When the Tl(0001)–1L WSSe (S side down) interface is calculated with r2SCAN+rVV10, the unrelaxed W_sep is 0.451 J/m2, the sheet-to-surface distance is 3.14 Å, the contact work function is 3.54 eV and the vacuum level with the sheet relative to that without it is 0.0307 eV.
We ran r2SCAN+rVV10 on monoclinic Cs₂Rb₃BaCl₆ (cesium rubidium barium chloride) [C2/m] and found that its nearest-neighbour Ba–Cl distance is 3.15 Å, its nearest-neighbour Rb–Cl distance is 3.21 Å and its nearest-neighbour Cs–Cl distance is 3.41 Å.
We ran r2SCAN on orthorhombic CaCu₂Al₁₀ intermetallic [Fmmm] and found that its magnitude of the Cu quadrupole coupling constant is 10.5 MHz and its highest zero-field quadrupole resonance frequency of the Cu nuclei is 5.46 MHz.
When ilmenite cadmium titanate [R3̄] is calculated with TASK, the calculated E_gap is 4.04 eV. As measured, CdTiO3 (R-3) has a band gap of 3.98 eV (film, 125.07 nm, UV-Vis transmission).
We ran r2SCAN on V4Ru5In [P4/mmm] and found that its interband imaginary permittivity ε″ at 0.5 eV is 79, its interband imaginary permittivity ε″ at 0.75 eV is 51, its interband imaginary permittivity ε″ at 1 eV is 39, its interband imaginary permittivity ε″ at 1.25 eV is 32, its interband imaginary permittivity ε″ at 1.5 eV is 41 and its interband imaginary permittivity ε″ at 2 eV is 37.
We ran r2SCAN on monoclinic Cu1 I1 In2 Se3 [Cm] and found that its cell volume per atom is 29.1 A^3/atom.
When cubic LaMn₄As₁₂ (lanthanum manganese arsenide) [Im3̄] is calculated with r2SCAN, the occupied As 4s band center relative to the Fermi level is -11.29 eV, the As 4p orbital occupancy per atom is 3.5 and the occupied As 4p band center relative to the Fermi level is -3.73 eV.
We ran r2SCAN on orthorhombic Cu₂RhF₆ (copper rhodium fluoride) [Pnnm] and found that its shear modulus of elasticity is 18.1 GPa, its Young modulus is 48.3 GPa, its Poisson ratio (ν) is 0.33, its crystal density is 4.95 g/cc, its bulk modulus (K) is 36.7 GPa and its universal anisotropy factor AU is 1.8.